Y<sub>2</sub>BaSi<sub>3</sub>O<sub>10</sub> (P2<sub>1</sub>/m), holes
functional: HSE06 + SOC
remark: The holes are so heavy that they may hop rather than move in bands, which the calculation assumes
absolute Seebeck coefficient S(T = 900 K) at doping level N = 1e+18 cm⁻³: 822 uV/K
absolute Seebeck coefficient S(T = 900 K) at doping level N = 1e+19 cm⁻³: 624 uV/K
absolute Seebeck coefficient S(T = 900 K) at doping level N = 1e+20 cm⁻³: 426 uV/K
absolute Seebeck coefficient S(T = 900 K) at doping level N = 1e+21 cm⁻³: 228 uV/K

ZrCd<sub>7</sub>Ag<sub>16</sub>Si<sub>8</sub>O<sub>32</sub> (P1)
functional: DFT-r2SCAN
atomic volume: 14 Å³/atom

YVO4 (I41/amd), -2% biaxial strain in the (100) plane
functional: DFT-HSE06
calculated VBM–CBM gap: 4.6 eV
measured: unstrained YVO4 (zircon, I41/amd): band gap 3.8 eV (single crystal, optical absorption and reflectance)

NbMn2Te6 (C2/m)
functional: HSEsol
magnetic moment: 0.7 μB per atom

EuGeTeO6 (P312)
functional: DFT-r2SCAN
shortest Ge–O bond length: 1.91 angstrom
shortest Te–O bond length: 1.95 angstrom
shortest Eu–O bond length: 2.50 angstrom

Ag<sub>3</sub>K<sub>4</sub>Br<sub>10</sub> (I4/mmm)
functional: r²SCAN+rVV10
unscreened plasma frequency: 2.38 eV
rms electron group velocity at E<sub>F</sub>: 4.78 ×10⁵ m/s
ρ<sub>0λ</sub> product: 49.0 ×10⁻¹⁶ Ω m²
lowest plasma frequency ω<sub>p</sub>: 0.37 eV
ħω_p (max): 2.90 eV
product of bulk resistivity and mean free path (ρ<sub>0λ</sub>) along the optimal axis: 33.3 ×10⁻¹⁶ Ω m²

RbRh(SO4)2 (C2/m)
functional: r²SCAN + SOC
bandgap (r2SCAN, SOC included): 1.83 eV

Pt<sub>9</sub>Ti<sub>2</sub>Ge (P4/mmm)
functional: DFT-r2SCAN
unscreened plasma frequency: 2.03 eV
rms electron group velocity at E<sub>F</sub>: 2.89 ×10⁵ m/s
ρ<sub>0λ</sub> product: 36.2 ×10⁻¹⁶ Ω m²
lowest plasma frequency ω<sub>p</sub>: 1.78 eV
ħω_p (max): 2.15 eV
product of bulk resistivity and mean free path (ρ<sub>0λ</sub>) along the optimal axis: 32.4 ×10⁻¹⁶ Ω m²

Al<sub>2</sub>GaP<sub>2</sub>As (P3m1), at 1.5 gigapascals
functional: evGW@r²SCAN
calculated smallest direct gap: 3.007 eV

Cs2UNp2S6 (C2/m)
functional: r²SCAN+rVV10
magnetisation μ<sub>0M</sub>: 0.33 T

gamma-germanium(IV) nitride
functional: DFT-r2SCAN
remark: without LO-TO splitting
top zone-centre optical mode: 853 cm-1
measured: highest zone-centre phonon 856 cm⁻¹ (powder, Raman spectroscopy)

Ag<sub>3</sub>Au (P6<sub>3</sub>/mmc)
functional: EAM (force field)
atomic volume: 17 Å³/atom

In<sub>3</sub>ScY<sub>4</sub> (R-3m)
functional: DFT-r2SCAN
In 5p orbital occupancy per atom: 2.5
E<sub>F</sub>-referenced center of mass of the occupied In 5p partial DOS: -1.80 eV

Tl3WO7 (Cmcm)
functional: DFT-r2SCAN
CIE L*: 54
CIELAB a* (+ red, − green): -2
b*: -6
chroma (C*<sub>ab</sub>): 6

In<sub>3</sub>Ir<sub>2</sub>TiZr<sub>2</sub> (Amm2)
functional: DFT-r2SCAN
absorption cross section per unit volume of a small sphere in water from 400 to 700 nm: 13 μm²/μm³
absorption cross section per unit volume of a small sphere in water from 700 to 1350 nm: 3.6 μm²/μm³

NaScIn2Br6 (R3)
functional: r²SCAN+rVV10
atomic volume: 31 Å³/atom